Simulation summary

crystal; space group; system; theory; remark; result; experiment
AlSiO3(OH); P21/c; at 300 K; r2SCAN; -; "50% quantile of the κ_L-weighted phonon frequency distribution for a 100 nm grain size 173 cm^-1; 90% quantile of the κ_L-weighted phonon frequency distribution for a 100 nm grain size 411 cm^-1"; -
TaVSi4; P2; -; r2SCAN; -; elastic modulus c46 -0.1 GPa; -
ordered ZnSnAs0.5P1.5; C2; -; HSE06; -; "N_v*K* (electrons, HSE06) 0.9; HSE06 electron effective mass along the lightest direction 0.10 mₑ; effective mass m* of electrons along the axis of largest mass from the HSE06 hybrid functional 0.11 mₑ; smallest HSE06 direct gap between the first and second conduction bands near the band edge 0.42 eV; assured Fermi surface complexity factor for electrons from HSE06 0.9; assured DOS mass m_d* for electrons from HSE06 0.10 mₑ"; -
beta-zirconium oxide phosphate; -; -; r2SCAN; -; E_g (r2SCAN, 300 K) 4.08 eV; -
YRh2(110) on top of Si2N2O(110); -; -; r2SCAN+rVV10 with HSE06 band edges; this method failed a lab check: a barrier's change between two metals on one substrate; "n-SBH 3.09 eV; p-SBH 3.56 eV"; -
monolayer MoSSe (S side down) on TiN(110); -; -; r2SCAN+rVV10; -; "energy per unit area to separate the interface into unrelaxed slabs 1.38 J/m2; equilibrium interlayer distance d_eq 2.47 Å; work function Φ of the contact 3.06 eV; ΔE_vac on adding the sheet 0.929 eV"; -
Sn3SSe5; R3; -; MACE-MPA-0+D3(BJ) (machine-learned potential); -; "arithmetic mean of the Voigt and Reuss shear moduli 17.65 GPa; Young's modulus E in the Hill approximation 43.85 GPa; elastic stiffness coefficient c11 97.57 GPa; elastic stiffness coefficient c12 32.55 GPa; elastic stiffness coefficient c13 8.88 GPa; elastic stiffness coefficient c33 24.51 GPa"; -
BaZnSi; Pmmm; -; r2SCAN; -; "reflectance (λ = 450 nm) 40 %; reflectance (λ = 550 nm) 34 %; reflectance (λ = 633 nm) 36 %; reflectance (λ = 650 nm) 37 %"; -
C15H14FNO2; C2; -; HSE06; -; computed electronic band gap 3.54 eV; -
LiScSi2O6; C2/c; -; r2SCAN; -; volume 11.0 Å3/atom; volume = 11.02 Å³/atom (diffraction)
ZnInVF6; C2; (100) surface, ending in half a plane of F over half a plane of F and F, from the bulk band edges; HSE06; -; CBM depth below vacuum 3.58 eV; -
Mn3Pd3Au2; Pmmm; -; r2SCAN; -; "Mn 3d contribution to N(E_F) in states per eV per Mn atom 0.12; Pd 4d contribution to N(E_F) in states per eV per Pd atom 0.092; Au 5d contribution to N(E_F) in states per eV per Au atom 0.041"; -
C6H14N4O6; P2_1/c; -; r2SCAN+rVV10; -; "⟨q_Bader⟩(C) 1.38 e; ⟨q_Bader⟩(H) 0.32 e; ⟨q_Bader⟩(O) -1.26 e; ⟨q_Bader⟩(N) -1.31 e"; -
Sc6SbS4; Cmcm; recoil-free γ-ray resonance absorption by antimony-121; r2SCAN; -; "Sb isomer shift relative to InSb 1.70 mm/s; quadrupole coupling eQV_zz at the Sb site 5.17 mm/s; electric field gradient V_zz at Sb -11.8 ×10²¹ V/m²; quadrupole asymmetry parameter for antimony 0.84"; -
MgTi2Ta; Cmmm; on the lattice of MgSc2Ta; HSE06; -; computed electronic band gap 0.00 eV; -
BaPt3Ni2; P6/mmm; -; PBEsol; -; E_f -0.40 eV atom⁻¹; -
ordered InSb0.5P0.5; I-42d; T = 600 K; r2SCAN+rVV10; -; "lattice thermal conductivity 5.8 W/(m K); isotopically pure lattice thermal conductivity 5.8 W/(m K); κ_L at 100 nm grain size 2.6 W/(m K); thermal diffusivity due to phonons 4.2 mm²/s; C_V 1.37 MJ/(m³ K); mode-heat-capacity-weighted average anharmonic linewidth as a percentage of frequency 1.8"; -
ZnSiN2; R-3m; -; PBEsol; -; average electron effective mass 0.43 mₑ; -
K3Ge(OH)S3·H2O; P-1; -; r2SCAN+rVV10; -; "calculated density 2.38 g/cm³; energy relative to competing phases -23 meV atom⁻¹; E_coh 3.66 eV atom⁻¹"; K3GeS3(OH)(H2O) (triclinic): density = 2.306 g/cm³ (203 K, calculated from X-ray cell)
aluminum arsenate (AlAsO4); P3_121; -; HSE06; -; min. optical phonon freq. at Γ (imag. as negative) 46.11 cm^-1; -
MnPd6Au2; P-1; -; r2SCAN; -; E_f -0.20 eV atom⁻¹; -
Zr2PbB2; P-6m2; -; PBEsol; -; "area-weighted mean surface energy from the Wulff construction 1.87 J/m2; dominant facet family's share of the equilibrium crystal shape (ECS) area 42 %; ECS flatness 1.14; elongation of the equilibrium crystal habit 1; sphericity of the Wulff shape 0.95; energy of formation of a 5 nm nanocrystal -0.556 eV atom⁻¹"; -
rock-salt TiC; Fm-3m; -; a learned potential, quasi-harmonic to first order, on a structure that the potential relaxed and DFT didn't; -; thermal expansion coefficient along the c axis at 300 K from a machine-learned potential 5.4 ppm/°C; linear thermal expansion coefficient = 7.6 10⁻⁶/K (cubic)
Mn4Pd5Zn; P4/mmm; -; r2SCAN + spin-orbit coupling; -; "magnetocrystalline anisotropy energy per unit volume -0.28 MJ/m³; E_MCA -0.062 meV per magnetic atom"; -
NaTlUCl6; P-31c; -; r2SCAN+U; -; "effective mass of conduction electrons within the a–b plane 30 mₑ; electron effective mass along the c axis 38 mₑ"; -
La3Au2Ga4; C2/m; -; r2SCAN; -; "volume-normalized absorption cross section of a small nanosphere in water (400–700 nm) 17 μm²/μm³; volume-normalized absorption cross section of a small nanosphere in water (700–1350 nm) 4.0 μm²/μm³"; -
LaCoNiP2; I-4m2; -; r2SCAN; -; "reflectance (λ = 450 nm) 43 %; reflectance (λ = 550 nm) 44 %; reflectance (λ = 633 nm) 50 %; reflectance (λ = 650 nm) 51 %"; -
(1 0 0)-oriented LaRhSi surface; P2_13; terminated by Si over La; r2SCAN; -; vacuum work function 3.41 eV; -
MgMn4Rh5; P4/mmm; -; r2SCAN; -; E_f -0.44 eV atom⁻¹; -
Ga2SiS5; P2_1; -; r2SCAN+rVV10; -; volume 21.4 Å3/atom; -
MgPd2Au6; P4_2/mnm; -; r2SCAN; -; "plasma energy 5.86 eV; square root of the mean-square Fermi velocity 9.11 ×10⁵ m/s; λ × ρ_0 14.0 ×10⁻¹⁶ Ω m²; lowest Drude plasma frequency 5.66 eV; highest plasma frequency ω_p in any direction 5.95 eV; ρ_0λ along the best axis 13.5 ×10⁻¹⁶ Ω m²"; -
Pb3Mn5V2O16; P-3m1; -; r2SCAN+U; -; volume magnetization μ_0M 0.68 T; -